Computed values

formula	symmetry	system	method	remark	result	lab value
Bi₃InS₆	Cmc2₁	-	r2SCAN	-	powder d_eff 23.9 pm/V; maximum SHG coefficient d for parallel pump and harmonic polarizations 51.2 pm/V; Miller δ 0.022 pm/V	-
delafossite silver aluminate	R3̄m	-	HSE06	-	calculated band gap E_g 2.80 eV	band gap 3.2 eV (3-layer polytype, powder, diffuse reflectance)
Sc₂PBi	P6₃/mmc	P = 1.5 GPa	vdW-DF3-opt1	-	atomic volume 21.4 A^3/atom	-
C₁₀H₂₄Mn₂O₁₄	P1̄	-	r2SCAN+rVV10	-	average QTAIM atomic volume of Mn 10.5 Å^3; average QTAIM atomic volume of H 3.9 Å^3; average QTAIM atomic volume of C 7.0 Å^3; average QTAIM atomic volume of O 16.8 Å^3	-
δ-AuSn	P6₃/mmc	biaxially strained by +2.4% in the (0001) plane	PET-OMat-S (machine-learned potential)	-	minimum optical phonon frequency ω_min at the Γ point (imaginary modes negative) 35.16 1/cm	-
Se2S	P21/c	temperature: 300	r2SCAN+rVV10	-	maximum directional lattice thermal conductivity at 300 K from the Boltzmann transport equation with r2SCAN 1.64 W/mK; r2SCAN-BTE orientationally averaged lattice thermal conductivity at 300 K in the isotopically pure limit 0.76 W/mK; four-phonon scattering fraction for heat-carrying modes at 300 K from the Boltzmann transport equation with r2SCAN 31.4 %; Λ at κ_cum/κ_L = 0.5 (r2SCAN phonon BTE, 300 K) 3.0 nm	-
Ca₅As₄P₄	C2/m	-	LDA	-	minimum optical phonon frequency ω_min at the Γ point (imaginary modes negative) 77.03 1/cm	-
Cs3CdI5	Pnma	-	r2SCAN+rVV10	-	Cs 5p PDOS per atom integrated over occupied states 6.0; normalized first moment of the occupied Cs 5p projected density of states about the VBM -7.34 eV; Cd 4d PDOS per atom integrated over occupied states 10; normalized first moment of the occupied Cd 4d projected density of states about the VBM -7.80 eV; I 5p PDOS per atom integrated over occupied states 5.7; normalized first moment of the occupied I 5p projected density of states about the VBM -1.06 eV	-
hexagonal lanthanum oxide	P3̄m1	molybdenum substituting for lanthanum (Mo_La), at the chemical potential limit most favorable to the defect	r2SCAN with HSE06 band edges	-	defect formation energy ΔH_D,q (q = +3, E_F = E_V) -6.67 eV; defect formation energy ΔH_D,q (q = +2, E_F = E_V) -4.12 eV; defect formation energy ΔH_D,q (q = 0, E_F = E_V) 3.06 eV; defect formation energy ΔH_D,q (q = -1, E_F = E_V) 6.80 eV; defect formation energy ΔH_D,q (q = -2, E_F = E_V) 10.79 eV; defect formation energy ΔH_D,q (q = -3, E_F = E_V) 15.95 eV	-
TiFe₆Al	P4/mmm	-	r2SCAN	-	unscreened Drude plasma energy 3.54 eV; minimum principal-axis bare plasma energy ħω_p,min 3.11 eV; lowest volume plasmon energy E_p 18.17 eV; localized surface plasmon resonance quality factor −ε_1/ε_2 at 633 nm 0.15; opaque-surface solar absorptance α_sol 39 %; visible light transmittance of a 10 nm film 20 %	-
C-type GaP3O9	Cc	-	r2SCAN	-	elastic shear modulus 55 GPa; modulus of elasticity in tension 130 GPa	-
phosphorus trichloride	Pnma	-	r2SCAN+rVV10	-	elastic shear modulus 4.7 GPa; modulus of elasticity in tension 11.9 GPa; ν 0.28; mass per unit volume 2.07 g/cc; hydrostatic bulk modulus 8.9 GPa; universal elastic anisotropy index 0.29	-
Mg₂Ag₄Zn	Cmmm	-	r2SCAN	-	ε_2^inter(3 eV) 5.3; ε_2^inter(5 eV) 2.7	-
C₁₆Co₂F₂₄Se₈	P1̄	-	HSE06	-	net magnetization 0.04 Bohr magnetons per atom	-
PdIBr₄	P1̄	-	r2SCAN+rVV10	-	EFG V_zz (I) 158 ×10²¹ V/m²; asymmetry parameter of the electric field gradient at I 0.07; I quadrupolar coupling constant C_Q (absolute value) 2635 MHz; position of the highest-frequency peak in the iodine NQR spectrum 790 MHz	-
CrB4	Immm	-1.6% uniaxial strain along [100]	MACE-MPA-0 (machine-learned potential)	without LO-TO splitting	highest Γ-point phonon frequency 880 1/cm	-